First-principles data

crystal; symmetry; case; functional; remark; result; experiment
Ti4N; Cmmm; -; r²SCAN; -; "a-axis length 6.925 angstrom; lattice parameter b 6.974 angstrom; cell length c 3.018 angstrom; ρ 4.682 g/cm³; average nearest-neighbor distance 2.063 angstrom"; -
Ag2SnTe3; Cmc21; -; r²SCAN; -; "a-axis length 13.63 angstrom; lattice parameter b 7.873 angstrom; cell length c 7.512 angstrom; ρ 5.908 g/cm³; average nearest-neighbor distance 2.766 angstrom"; -
Mg3Pb4S7; No. 166; -; r²SCAN; -; "a-axis length 3.961 angstrom; cell length c 70.07 angstrom; ρ 5.892 g/cm³; average nearest-neighbor distance 2.809 angstrom; shortest center-to-vertex distance in the Mg coordination polyhedron 2.673 angstrom; d_max from Mg to its first coordination shell 2.709 angstrom"; -
BaCuB2O5; No. 5; -; PBE0; -; "a-axis length 6.461 angstrom; lattice parameter b 9.177 angstrom; cell length c 4.062 angstrom; unit cell parameter beta 96.28 °"; a = 6.485, b = 9.165, c = 3.971 Å (on the paper's own axes)
SrZnGa; P63/mmc; Ni substituting for Zn, 1 in 8; GGA-PBEsol; doubtful: the k-mesh, or the interpolation on it, may be too coarse; "a-axis length 4.484 angstrom; cell length c 8.145 angstrom"; -
Ga3Al2B3P8; No. 16; Si_Ga (site 2 of 2), 1/6 substitution; r²SCAN; -; "a-axis length 5.084 angstrom; lattice parameter b 5.107 angstrom; cell length c 10.32 angstrom; mean dopant-site bond length (CN = 4) 2.272 angstrom; volume change per atom -0.730 %"; -
hcp yttrium; -; -; GGA-PBE; -; "a-axis length 3.657 angstrom; cell length c 5.676 angstrom"; a = 3.648, c = 5.732 Å (α, 298 K)
LaPd2As2; No. 69; -; GGA-PBEsol; -; "a-axis length 6.044 angstrom; lattice parameter b 6.055 angstrom; cell length c 10.39 angstrom; ρ 8.760 g/cm³; average nearest-neighbor distance 2.669 angstrom; mean La–neighbor distance (16 nearest neighbors) 3.320 angstrom"; -
α-calcium fluoride; -; Co_Ca, 1/8 substitution; GGA-PBEsol; -; "a-axis length 5.362 angstrom; mean dopant-site bond length (CN = 8) 2.230 angstrom; volume change per atom -3.188 %"; -
ordered Hf0.5Ti1.5SiC3; No. 156; uniaxial [11-20] strain of +2.4%; GGA-PBEsol; -; "a-axis length 3.276 angstrom; cell length c 16.02 angstrom; ρ 4.947 g/cm³; average nearest-neighbor distance 1.967 angstrom; shortest center-to-vertex distance in the Si coordination polyhedron 1.857 angstrom; d_max from Si to its first coordination shell 1.991 angstrom"; -
barium tungstate; No. 15; Co_W, 1/4 substitution; HSE; -; "a-axis length 5.600 angstrom; cell length c 12.83 angstrom; mean dopant-site bond length (CN = 4) 1.660 angstrom; volume change per atom -1.204 %"; -
tetravanadium heptoxide; No. 2; -; vdW-DF3-opt2; -; "a-axis length 5.505 angstrom; lattice parameter b 6.756 angstrom; cell length c 6.999 angstrom; interaxial angle alpha 64.42 °; unit cell parameter beta 70.68 °; γ 75.20 °"; a = 5.504 Å (four-circle X-ray diffraction, on the paper's own axes)